* CaNiC [P4/mmm]: r²SCAN average volume per atom 16.0 Å3/atom
* zinc-blende AlAs: HSE average volume per atom 22.9 Å3/atom; vs experiment: volume 22.67 Å³/atom (diffraction)
* ThIn3 [Pm-3m]: r²SCAN average volume per atom 26.4 Å3/atom; vs experiment: volume 30.51 Å³/atom (diffraction)
* beta-Si3N4, started as P63/m: GGA-PBEsol average volume per atom 10.5 Å3/atom; vs experiment: volume 10.39 Å³/atom (150 K, diffraction)
* NaBaHg2Sn2 [P-6m2]: GGA-PBE average volume per atom 29.7 Å3/atom
* Li5CuSi2 [P-4m2]: r²SCAN average volume per atom 13.4 Å3/atom
* BN [Cmme]: r²SCAN+D4 average volume per atom 9.2 Å3/atom; vs experiment: BN (F-43m): volume 5.91 Å³/atom (diffraction)
* GaB3As4 [P-43m]: LDA average volume per atom 15.4 Å3/atom